The neutral La(Au) defect in Ca-La-Au compound Ca3LaAu4 (Im-3m) (pure-element reservoirs, 32-atom supercell) was studied in MACE-MPA-0 (machine-learned potential), where its formation energy equals 2.53 eV.
Within LDA, B3 magnesium telluride (ε_[111] = -1.5%, uniaxial) is found to have a volume of 32.3 Å³ per atom. In experiments on unstrained MgTe (P63mc), the volume is 33.00 Å³/atom (diffraction).
Within r2SCAN with HSE06 band edges, interstitial H in AlF3 (Cmcm) is found to have a transition level above valence band (+1/0) of 6.79 eV, a transition level above valence band (0/-1) of 7.56 eV and a transition level below conduction band (0/-1) of 2.69 eV.
The (S(As)–S(As)) defect complex in cubic gallium monoarsenide was studied in HSE06 (remark: the host may rearrange around S_As–S_As(0)), where its binding energy (positive if they attract) (Fermi level at the conduction band's bottom) equals 0.12 eV and its binding energy (positive if they attract) (between neutral defects) equals 0.12 eV.
Within r2SCAN+rVV10, the yttrium indium sulfide Y2InS (R-3m) (remark: metallic, and in good metals electrons carry most of the heat) is found to have a bulk over shear modulus of 1.89, a longitudinal sound speed of 4.85 km/s, a transverse sound speed of 2.70 km/s, a mean sound speed of 3.01 km/s, a Debye temperature of 307 K and a minimum lattice thermal conductivity of 0.67 W/(m K).
the bismuth iron oxide BiFeO4 (Cmmm) was studied in r2SCAN+U, where its energy above hull equals 42 meV/atom, its density equals 7.53 g/cm³ and its formation energy with spin-orbit coupling equals -1.189 eV/atom.
The 99Ru Mössbauer spectrum of LaCo2Ru (R-3m) was studied in r²SCAN, where its isomer shift against Ru metal (Ru) equals 0.13 mm/s, its quadrupole coupling (Ru) equals 0.51 mm/s, its field gradient Vzz (Ru) equals 6.58 ×10²¹ V/m² and its field gradient's asymmetry (Ru) equals 0.00.
the Fe-Co compound FeCo5 (C2/m) was studied in r²SCAN, where its mean Bader basin volume (Fe) equals 10.6 Å³ and its mean Bader basin volume (Co) equals 11.1 Å³.
Na3SbSe3 (P213) was studied in r2SCAN+rVV10, where its rms displacement along one axis at 0 K (Na) equals 0.078 Å, its rms displacement along one axis at 0 K (Sb) equals 0.043 Å and its rms displacement along one axis at 0 K (Se) equals 0.051 Å.
hafnium lead carbide (P63/mmc) was studied in r²SCAN, where its volume equals 17.9 Å³ per atom.
the scandium palladium carbide Sc6PdC4 (Cmcm) was studied in r²SCAN, where its absorption of a small sphere in water (400 to 700 nm) equals 17 μm²/μm³ and its absorption of a small sphere in water (700 to 1350 nm) equals 5.1 μm²/μm³.
the copper nickel rhodium oxide Cu3Ni2RhO6 (C2/m) was studied in HSE06, where its calculated gap of one spin equals 3.47 eV.
the plutonium chloride Pu2Cl5 (C2/c) was studied in r2SCAN+rVV10, where its volume equals 25.2 Å³ per atom.
Within r²SCAN, indium zinc sulfide (I-42m) is found to have an elastic constant (C11) of 55.8 GPa, an elastic constant (C12) of 34.1 GPa, an elastic constant (C13) of 30.4 GPa, an elastic constant (C33) of 53.7 GPa, an elastic constant (C44) of 30.0 GPa and an elastic constant (C66) of 35.0 GPa.
Within r²SCAN, the sodium neptunium sulfide NaNpS2 (I41/amd) is found to have an energy above hull of 7 meV/atom, a cohesive energy of 4.76 eV/atom, a density of 5.64 g/cm³ and a formation energy with spin-orbit coupling of -1.870 eV/atom.
TeSe4 (Cc) was studied in r2SCAN and r2SCAN+rVV10, where its static dielectric constant equals 16.5.
Within r2SCAN with HSE06 band edges, the Al(Ge) defect in Zn2GeSiN4 (I-4) (μ_i fixed by the host's decomposition phases) (remark: further charges may be stable) is found to have a formation energy with Fermi level at valence band top (charge +1) of 2.52 eV, a formation energy with Fermi level at valence band top (charge 0) of 2.20 eV and a formation energy with Fermi level at valence band top (charge -1) of 2.78 eV.
Within HSE06, the F(i) defect in Si40N40O20 glass (mean across sites, Fermi energy at the valence band edge, with molecular F2 as the reference state) (remark: this method failed its lab check in oxides; a learned potential made the glass; the carrier often lies away from the defect) is found to have a formation energy (charge 0) of -2.10 eV.
Sr on Cu's site in Sr2CuO2Br (R-3m) was studied in r2SCAN with HSE06 band edges, where its zero phonon line (hole capture at charge 0) equals 3.41 eV, its relaxation energy (hole capture at charge 0) equals 0.54 eV, its mean phonon energy (hole capture at charge 0) equals 39 meV, its lower bound on the Huang Rhys factor (hole capture at charge 0) equals 14.1, its classical barrier to nonradiative capture (hole capture at charge 0) equals 3.76 eV and its emission peak if radiative (hole capture at charge 0) equals 2.86 eV.
the Sr-Cu compound SrCu (Cmcm) was studied in vdW-DF-cx, where its volume equals 27.0 Å³ per atom.
Within HSE06 + spin-orbit coupling, holes in AgAuTe4 (P2/c) is found to have a Seebeck coefficient at 600 K (doping 1e+18 per cm³) of -6 μV/K, a Seebeck coefficient at 600 K (doping 1e+19 per cm³) of 89 μV/K, a Seebeck coefficient at 600 K (doping 1e+20 per cm³) of 169 μV/K and a Seebeck coefficient at 600 K (doping 1e+21 per cm³) of 74 μV/K.
MgPtGe (Pnma) was studied in r²SCAN, where its field gradient Vzz (Mg) equals 1.00 ×10²¹ V/m², its field gradient's asymmetry (Mg) equals 0.35, its quadrupole coupling size (Mg) equals 4.83 MHz, its highest NQR line (Mg) equals 1.42 MHz, its field gradient Vzz (Ge) equals 5.93 ×10²¹ V/m² and its field gradient's asymmetry (Ge) equals 0.93.
the Y-Mg-Ag compound YMg3Ag4 (P4/mmm) was studied in r²SCAN, where its permittivity at 633 nm (ε1) equals -15 and its permittivity at 633 nm (ε2) equals 15.
the Fe-Ga-Al compound FeGa4Al (I4/mcm) (ε_[110] = +3%, uniaxial) was studied in PBEsol, where its mean transverse strain equals -0.747 %.